First-principles data

Crystal	Space group	System	Theory	Remark	Result	measured
Cs2AgReCl6	Fm-3m	-	DFT-r2SCAN	-	formation energy per atom -1.34 eV/atom	-
Co2 Hf5 Ni7 Sc5	P1	-	DFT-r2SCAN	-	formation energy per atom -0.36 eV/atom	-
Al2 Ti3 W3	R32	-	EAM (force field)	-	softest optical mode frequency at q = 0 (negative if unstable) 106.2 cm^-1	-
Cr2 N1 P3 W2	P3m1	-	DFT-PBE	-	DOS near EF (about ±0.4 eV) 0.699 states/eV per atom; spin polarisation of the electronic states near the Fermi level 3.66 %; largest single-site spin moment (m_max) 1.865 Bohr magnetons	-
KCaCl3	Pm-3m	gap: G0W0	the Bethe-Salpeter equation (on r2SCAN's bands)	-	Eb^BSE (lowest singlet exciton) 0.983 eV; energy of the first bright exciton relative to the lowest singlet exciton 0.000 meV; total oscillator strength density of the lowest-lying bright exciton 11.68 per nm³; oscillator strength of the first bright exciton along its strongest polarization direction 11.7 per nm³; ΔEST 156.9 meV	-
MnFe2S4	Pc	-	DFT-r2SCAN	-	density 3.26 g/cm^3; energy relative to competing phases 42 meV per atom; E_coh 4.15 eV/atom	-
Li1 Na2 S6 Y3	C2/m	-	DFT (LDA)	-	bulk elastic modulus 54 GPa	-
KCu2Au4	P4/mmm	(001) surface, another cut	DFT-PBE	-	surface energy per unit area 0.52 J m-2	-
Hf1 O3 Sn1	R-3	atomically thin sheet, 2 layers	r2SCAN+rVV10	-	cleavage energy 0.25 J m-2	-
N2 Ta1 Ti1	P-6m2	-	DFT-PBE	-	calculated band gap 0.00 eV	-
cubic perovskite RbZnF3	Pm-3m	-	HSE06@PBE	-	calculated min. direct gap 7.509 eV	-
Ga2InC2	I4/mmm	-	DFT-PBEsol	without LO-TO splitting	top zone-centre optical mode 451 cm^-1	-
Ni2 Pb1 Y2	P4/mbm	-	DFT-r2SCAN	-	formation energy per atom -0.48 eV/atom	-
Al2 Cu1 Pt1	P-6m2	-	DFT (LDA)	-	formation energy per atom -0.44 eV/atom	-
Cs4NiAl3O8	P-4	-	DFT-r2SCAN	-	mean atomic volume 17.1 Å^3/atom	-
zinc-blende cadmium monosulfide	F-43m	-	PBE+D3(BJ)	-	arithmetic mean of the Voigt and Reuss shear moduli 15.84 GPa; E_VRH 43.53 GPa; E − EWZ 0.58 meV per atom; Poisson's ratio from the Hill-averaged bulk and shear moduli 0.374; longitudinal sound speed in the polycrystalline material 4.096 km/s	CdS (P63mc): Young's modulus = 42 GPa, Poisson's ratio = 0.364 (isotropic average of measured elastic constants), longitudinal speed of sound = 4.5 km/s (300 K); CdS (hexagonal, P63mc): shear modulus = 15 GPa (293 K, polycrystal average from single-crystal data)